Ga4MnCdS8 (P-4, tetragonal), double counting: following, kelvin: 600 / PBEsol+DMFT at 600 K, paramagnetic / paramagnetic bandgap E_g calculated with DMFT: 2.7 eV / largest long-lived local moment along one axis in paramagnetic DMFT: 4.8 μ_B / largest DMFT instantaneous on-site magnetic moment (z component): 4.79 μ_B
Sc2MnSe4 (Fd-3m, cubic), double counting: following, kelvin: 600 / PBEsol+DMFT at 600 K, paramagnetic / paramagnetic bandgap E_g calculated with DMFT: 1.3 eV / largest long-lived local moment along one axis in paramagnetic DMFT: 4.8 μ_B / largest DMFT instantaneous on-site magnetic moment (z component): 4.79 μ_B
CrLi2O3 (C2/m, monoclinic), double counting: following, kelvin: 600 / PBEsol+DMFT at 600 K, paramagnetic / paramagnetic bandgap E_g calculated with DMFT: 0.0 eV / largest long-lived local moment along one axis in paramagnetic DMFT: 1.9 μ_B / largest DMFT instantaneous on-site magnetic moment (z component): 2.31 μ_B
CoTe2O5 (P-42_1m, tetragonal), double counting: following, kelvin: 600 / PBEsol+DMFT at 600 K, paramagnetic / paramagnetic bandgap E_g calculated with DMFT: 2.8 eV / largest long-lived local moment along one axis in paramagnetic DMFT: 2.9 μ_B / largest DMFT instantaneous on-site magnetic moment (z component): 2.89 μ_B
spinel Fe2CoO4, double counting: following, kelvin: 600 / PBEsol+DMFT at 600 K, paramagnetic / paramagnetic bandgap E_g calculated with DMFT: 4.3 eV / largest long-lived local moment along one axis in paramagnetic DMFT: 4.7 μ_B / largest DMFT instantaneous on-site magnetic moment (z component): 4.76 μ_B
beta-Mn2GeO4, double counting: following, kelvin: 600 / PBEsol+DMFT at 600 K, paramagnetic / paramagnetic bandgap E_g calculated with DMFT: 2.5 eV / largest long-lived local moment along one axis in paramagnetic DMFT: 4.9 μ_B / largest DMFT instantaneous on-site magnetic moment (z component): 4.87 μ_B
K6VBiTe3 (P63mc), double counting: following, kelvin: 600 / PBEsol+DMFT at 600 K, paramagnetic / paramagnetic bandgap E_g calculated with DMFT: 0.5 eV / largest long-lived local moment along one axis in paramagnetic DMFT: 2.4 μ_B / largest DMFT instantaneous on-site magnetic moment (z component): 2.74 μ_B
Li2GaCrO4 (P2/c), double counting: following, kelvin: 600 / PBEsol+DMFT at 600 K, paramagnetic / paramagnetic bandgap E_g calculated with DMFT: 3.1 eV / largest long-lived local moment along one axis in paramagnetic DMFT: 2.9 μ_B / largest DMFT instantaneous on-site magnetic moment (z component): 3.06 μ_B
CrB2O4 (P2_1/c, monoclinic), double counting: following, kelvin: 600 / PBEsol+DMFT at 600 K, paramagnetic / paramagnetic bandgap E_g calculated with DMFT: 3.4 eV / largest long-lived local moment along one axis in paramagnetic DMFT: 3.9 μ_B / largest DMFT instantaneous on-site magnetic moment (z component): 3.98 μ_B
Mn3Ba2Sb2O2 (I4/mmm, tetragonal), double counting: following, kelvin: 600 / PBEsol+DMFT at 600 K, paramagnetic / paramagnetic bandgap E_g calculated with DMFT: 1.4 eV / largest long-lived local moment along one axis in paramagnetic DMFT: 4.8 μ_B / largest DMFT instantaneous on-site magnetic moment (z component): 4.83 μ_B
TcSrBaO4 (P4/nmm, tetragonal), double counting: following, kelvin: 600 / PBEsol+DMFT at 600 K, paramagnetic / paramagnetic bandgap E_g calculated with DMFT: 0.8 eV / largest long-lived local moment along one axis in paramagnetic DMFT: 2.5 μ_B / largest DMFT instantaneous on-site magnetic moment (z component): 2.79 μ_B
Mn2NiMg3O6 (P-3m1, trigonal), double counting: following, kelvin: 600 / PBEsol+DMFT at 600 K, paramagnetic / paramagnetic bandgap E_g calculated with DMFT: 4.1 eV / largest long-lived local moment along one axis in paramagnetic DMFT: 4.8 μ_B / largest DMFT instantaneous on-site magnetic moment (z component): 4.85 μ_B
4H-MnSrO3, double counting: following, kelvin: 600 / PBEsol+DMFT at 600 K, paramagnetic / paramagnetic bandgap E_g calculated with DMFT: 2.1 eV / largest long-lived local moment along one axis in paramagnetic DMFT: 2.9 μ_B / largest DMFT instantaneous on-site magnetic moment (z component): 3.11 μ_B; vs measured: MnSrO3 (4H hexagonal perovskite, P63/mmc): band gap = 2.5 eV (film, UV-Vis transmission)
Mn5Sr5O13 (P4/m, tetragonal), double counting: following, kelvin: 600 / PBEsol+DMFT at 600 K, paramagnetic / paramagnetic bandgap E_g calculated with DMFT: 1.1 eV / largest long-lived local moment along one axis in paramagnetic DMFT: 3.8 μ_B / largest DMFT instantaneous on-site magnetic moment (z component): 3.95 μ_B
MnMg2O3 (I4/mmm, tetragonal), double counting: following, kelvin: 600 / PBEsol+DMFT at 600 K, paramagnetic / paramagnetic bandgap E_g calculated with DMFT: 3.5 eV / largest long-lived local moment along one axis in paramagnetic DMFT: 4.8 μ_B / largest DMFT instantaneous on-site magnetic moment (z component): 4.84 μ_B
rutile CrO2, double counting: following, kelvin: 600 / PBEsol+DMFT at 600 K, paramagnetic / paramagnetic bandgap E_g calculated with DMFT: 0.0 eV / largest long-lived local moment along one axis in paramagnetic DMFT: 1.9 μ_B / largest DMFT instantaneous on-site magnetic moment (z component): 2.37 μ_B
NiNaO2 (P2_1/c, monoclinic), double counting: following, kelvin: 600 / PBEsol+DMFT at 600 K, paramagnetic / paramagnetic bandgap E_g calculated with DMFT: 0.0 eV / largest long-lived local moment along one axis in paramagnetic DMFT: 1.0 μ_B / largest DMFT instantaneous on-site magnetic moment (z component): 1.38 μ_B
Fe3Na4O8 (R-3m, rhombohedral), double counting: following, kelvin: 600 / PBEsol+DMFT at 600 K, paramagnetic / paramagnetic bandgap E_g calculated with DMFT: 0.7 eV / largest long-lived local moment along one axis in paramagnetic DMFT: 3.9 μ_B / largest DMFT instantaneous on-site magnetic moment (z component): 4.01 μ_B
FeZnY2O6 (P2_1/c, monoclinic), double counting: following, kelvin: 600 / PBEsol+DMFT at 600 K, paramagnetic / paramagnetic bandgap E_g calculated with DMFT: 0.7 eV / largest long-lived local moment along one axis in paramagnetic DMFT: 3.9 μ_B / largest DMFT instantaneous on-site magnetic moment (z component): 3.98 μ_B
MnC2O5 (Fd-3m), double counting: following, kelvin: 600 / PBEsol+DMFT at 600 K, paramagnetic / paramagnetic bandgap E_g calculated with DMFT: 6.5 eV / largest long-lived local moment along one axis in paramagnetic DMFT: 4.9 μ_B / largest DMFT instantaneous on-site magnetic moment (z component): 4.91 μ_B
Cr2CaO4 (Fd-3m, cubic), double counting: following, kelvin: 600 / PBEsol+DMFT at 600 K, paramagnetic / paramagnetic bandgap E_g calculated with DMFT: 3.0 eV / largest long-lived local moment along one axis in paramagnetic DMFT: 2.9 μ_B / largest DMFT instantaneous on-site magnetic moment (z component): 3.08 μ_B
Co2(OH)3Cl (R-3m), double counting: following, kelvin: 600 / PBEsol+DMFT at 600 K, paramagnetic / paramagnetic bandgap E_g calculated with DMFT: 4.2 eV / largest long-lived local moment along one axis in paramagnetic DMFT: 2.9 μ_B / largest DMFT instantaneous on-site magnetic moment (z component): 2.90 μ_B
Fe2Ca3O5Cl2 (I4/mmm, tetragonal), double counting: following, kelvin: 600 / PBEsol+DMFT at 600 K, paramagnetic / paramagnetic bandgap E_g calculated with DMFT: 1.7 eV / largest long-lived local moment along one axis in paramagnetic DMFT: 4.6 μ_B / largest DMFT instantaneous on-site magnetic moment (z component): 4.64 μ_B; vs measured: Fe2Ca3O5Cl2 (I4/mmm): band gap = 2.08 eV (ellipsometry)
CoTeO3 (R-3), double counting: following, kelvin: 600 / PBEsol+DMFT at 600 K, paramagnetic / paramagnetic bandgap E_g calculated with DMFT: 2.7 eV / largest long-lived local moment along one axis in paramagnetic DMFT: 2.8 μ_B / largest DMFT instantaneous on-site magnetic moment (z component): 2.88 μ_B
Cs2MnCl5 (P4/mmm), double counting: following, kelvin: 600 / PBEsol+DMFT at 600 K, paramagnetic / paramagnetic bandgap E_g calculated with DMFT: 0.4 eV / largest long-lived local moment along one axis in paramagnetic DMFT: 4.1 μ_B / largest DMFT instantaneous on-site magnetic moment (z component): 4.16 μ_B
NiLiO2 (P2_1/c, monoclinic), double counting: following, kelvin: 600 / PBEsol+DMFT at 600 K, paramagnetic / paramagnetic bandgap E_g calculated with DMFT: 0.0 eV / largest long-lived local moment along one axis in paramagnetic DMFT: 1.0 μ_B / largest DMFT instantaneous on-site magnetic moment (z component): 1.36 μ_B; vs measured: NiLiO2 (R-3m): band gap = 0.4 eV (powder)
MnNiSe2 (P-3m1, trigonal), double counting: following, kelvin: 600 / PBEsol+DMFT at 600 K, paramagnetic / paramagnetic bandgap E_g calculated with DMFT: 0.0 eV / largest long-lived local moment along one axis in paramagnetic DMFT: 4.5 μ_B / largest DMFT instantaneous on-site magnetic moment (z component): 4.58 μ_B
MnSr2O3Cl (P4/nmm, tetragonal), double counting: following, kelvin: 600 / PBEsol+DMFT at 600 K, paramagnetic / paramagnetic bandgap E_g calculated with DMFT: 1.0 eV / largest long-lived local moment along one axis in paramagnetic DMFT: 3.8 μ_B / largest DMFT instantaneous on-site magnetic moment (z component): 3.93 μ_B
VCl3 (P6_3/mcm, hexagonal), double counting: following, kelvin: 600 / PBEsol+DMFT at 600 K, paramagnetic / paramagnetic bandgap E_g calculated with DMFT: 0.0 eV / largest long-lived local moment along one axis in paramagnetic DMFT: 1.9 μ_B / largest DMFT instantaneous on-site magnetic moment (z component): 2.21 μ_B; vs measured: VCl3 (R-3): band gap = 2.08 eV (film, 1 layer, 4.3 K, scanning tunnelling spectroscopy)
FeMgNa2O4 (P2/c, monoclinic), double counting: following, kelvin: 600 / PBEsol+DMFT at 600 K, paramagnetic / paramagnetic bandgap E_g calculated with DMFT: 1.0 eV / largest long-lived local moment along one axis in paramagnetic DMFT: 3.9 μ_B / largest DMFT instantaneous on-site magnetic moment (z component): 4.00 μ_B
K2NiF4-type FeSr2O4, double counting: following, kelvin: 600 / PBEsol+DMFT at 600 K, paramagnetic / paramagnetic bandgap E_g calculated with DMFT: 0.0 eV / largest long-lived local moment along one axis in paramagnetic DMFT: 3.8 μ_B / largest DMFT instantaneous on-site magnetic moment (z component): 3.93 μ_B
CrNa3O4 (I-42m, tetragonal), double counting: following, kelvin: 600 / PBEsol+DMFT at 600 K, paramagnetic / paramagnetic bandgap E_g calculated with DMFT: 0.0 eV / mass renormalisation factor within DMFT: 2.1 / Sommerfeld constant per formula unit calculated within DMFT: 62.1 mJ/(mol K²) / largest long-lived local moment along one axis in paramagnetic DMFT: 0.9 μ_B / largest DMFT instantaneous on-site magnetic moment (z component): 1.77 μ_B